r2SCAN+D3(BJ) predicts that As_{Te} (site 1 of 2) in rhombohedral In4Te2SeS (#160) (1/8 substitution) has a computed largest gap near EF of 0.542 eV and a computed occupied-unoccupied gap of 0.000 eV.
SCAN predicts that Te_{Cl} in rhombohedral Na3InCl6 (#148) (1/18 substitution) has a computed largest gap near EF of 1.988 eV and a computed occupied-unoccupied gap of 0.737 eV.
optPBE-vdW predicts that Pb_{Sc} in a sheet of ScPS4 (1/6 substitution) has a computed largest gap near EF of 1.717 eV and a computed occupied-unoccupied gap of 0.107 eV.
HSE06+D3(BJ) gives As substituting for Se (next to 2 Pt and 1 Sn) in SnPtSe4 (C2/m) (1 in 24) a computed largest gap near EF of 0.531 eV and a computed occupied-unoccupied gap of 0.000 eV.
r2SCAN+D3(BJ)-ATM predicts that Br_{I} (site 1 of 3) in monoclinic CsBe2I5 (#5) (1/20 substitution) has a computed largest gap near EF of 4.722 eV and a computed occupied-unoccupied gap of 4.722 eV.
As measured, undoped Sr3V2O8 (R-3m) has a band gap of 3.45 eV (powder, 295 K, UV-visible diffuse reflectance). hybrid DFT (HSE06) gives Cu_{V} in palmierite-type Sr3V2O8 (1/4 substitution) (remark: doubtful: the moment doesn't fit the electron count, so bands are partly filled on this k-mesh) a computed largest gap near EF of 2.748 eV, a computed occupied-unoccupied gap of 0.000 eV, a total magnetization of the cell of 1.5 μB and a largest single-site spin moment (m_max) of 0.697 μB.
In the lab, Na2Ga2GeS6 (Fdd2) shows a band gap of 3.1 eV. hybrid DFT (HSE06) gives orthorhombic Na2Ga2GeS6 (#43) a computed largest gap near EF of 3.865 eV and a computed occupied-unoccupied gap of 3.865 eV.
r2SCAN+D3(BJ) predicts that Se_{Sn}^0 (next to 6 Se) in trigonal Hf2Sn2S3Se5 (#156) (36 atoms per supercell) has a computed largest gap near EF of 0.749 eV and a computed occupied-unoccupied gap of 0.749 eV.
Measurements on KTaO3 (Pm-3m) find a band gap of 3.6 eV (powder, diffuse reflectance absorption spectroscopy). hybrid DFT (HSE06) predicts that monoclinic KTaO3 (#12) has a computed largest gap near EF of 5.727 eV and a computed occupied-unoccupied gap of 5.727 eV.
hybrid DFT (HSE06) predicts that Sb_{Si} in monoclinic Ag3SiF7 (#8) (1/4 substitution) has a computed largest gap near EF of 2.132 eV and a computed occupied-unoccupied gap of 0.000 eV.
hybrid DFT (HSE06) gives tetragonal Cd4MnSe4Te (#82) a computed largest gap near EF of 1.536 eV, a computed occupied-unoccupied gap of 1.536 eV and a largest single-site spin moment (m_max) of 4.480 μB.
GW (G₀W₀@r2SCAN) gives F_{O} (4-fold site) in monoclinic Ba2Sc2O5 (#8) (1/20 substitution) (remark: doubtful: the cell, or its vacuum, may be too small for this result) a computed largest gap near EF of 1.683 eV and a computed occupied-unoccupied gap of 1.683 eV.